Calculated properties

At the r2SCAN level, SrYbF₅ (C2/c) shows a volume of 13.3 A^3/atom.

At the r2SCAN+rVV10 level, KSr₄Ti₂Ta₆Ru₁₆Sn₈ (I4/mmm) shows a volume of 20.2 A^3/atom.

At the r2SCAN+U level, NaYCo₂F₈ (Cmmm) shows a volume of 13.4 A^3/atom.

According to PET-OMat-S (machine-learned potential), AlB2N3 (P-4m2) (at 4.5 GPa) has a volume of 7.2 A^3/atom.

At the r2SCAN+rVV10 level, La₂BiTe (I4₁/amd) shows a volume of 35.0 A^3/atom.

At the r2SCAN+rVV10 level, YMgInS4 (P4122) shows a volume of 23.4 A^3/atom.

According to r2SCAN, RaCe₂FeS₅ (I4/mcm) has a volume of 24.2 A^3/atom.

At the MACE-MPA-0 (machine-learned potential) level, ScCuOS (R3̄m) shows a volume of 13.8 A^3/atom.

According to LDA, tetragonal perovskite barium titanium oxide has a volume of 12.3 A^3/atom. In experiments on it, the volume is 12.85 Å³/atom (diffraction).

According to r2SCAN+U, PuVO5 (C2/c) has a volume of 15.9 A^3/atom.

According to PBEsol, Au₂MnGeSe₄ (I4̄2m) has a volume of 24.3 A^3/atom.

According to r2SCAN, ZnIn₂SiN₄ (I4̄) has a volume of 12.7 A^3/atom.

According to r2SCAN, ScRu₂Al (Fm3̄m) has a volume of 14.7 A^3/atom.

According to MACE-MPA-0 (machine-learned potential), GaAl₄BP₆ (Cm) (ε_[010] = +2%, uniaxial) has a volume of 19.5 A^3/atom.

According to PET-OMAD-S (machine-learned potential), Rb₄BeAsP (R3m) has a volume of 36.2 A^3/atom.

At the LDA level, PbZnSSe (P63mc) (at 3 GPa) shows a volume of 22.8 A^3/atom.

At the r2SCAN level, HfSnO4 (Cmmm) shows a volume of 12.3 A^3/atom.

According to MACE-MPA-0 (machine-learned potential), BiTaO₄ (bismuth tantalate) (I4₁/a) has a volume of 13.6 A^3/atom. In experiments on BiTaO4 (Pnna), the volume is 13.72 Å³/atom (diffraction).

According to MACE-MPA-0 (machine-learned potential), hexagonal Li3P (P63/mmc) (at 3 GPa) has a volume of 13.8 A^3/atom. Experiment gives Li3P (P63/mmc) at ambient pressure a volume of 14.63 Å³/atom (167 K, diffraction).

According to CHGNet 0.3.0 (machine-learned potential), YNi₂B₂C (yttrium nickel borocarbide) (I4/mmm) ((100) in-plane biaxial strain of +2.4%) has a volume of 11.0 A^3/atom.

At the MS0 level, KCd₂InSe₄ (I4̄2m) ((001) in-plane biaxial strain of +3%) (remark: doubtful: it relaxed to a cell whose proportions differ from the given one's by over 8%) shows a volume of 31.3 A^3/atom.

At the HSE06 level, ordered Al₂Te₀.₅S₂.₅ (Imm2) shows a volume of 24.9 A^3/atom.

At the r2SCAN level, C38-type manganese aluminum germanide shows a volume of 14.8 A^3/atom. Experiment gives MnAlGe (P4/nmm) a volume of 15.15 Å³/atom (diffraction).

According to HSE06+D3, Cd2ZnSe3 (Imm2) has a volume of 25.7 A^3/atom.